DFT results

| Crystal | Symmetry | Method | Cell volume per atom [Å³/atom] | experimental value |
|---|---|---|---|---|
| GeO₂ | I4₁/amd | r2SCAN | 10.4 | GeO2 (P42/mnm): volume = 9.26 Å³/atom (diffraction) |
| YMo₅ | P2₁/c | r2SCAN | 18.1 | - |
| Ca6Au2Ga | Fmmm | r2SCAN | 29.8 | - |
| Au₂CdSiSe₄ | I4̄2m | WC | 25.0 | - |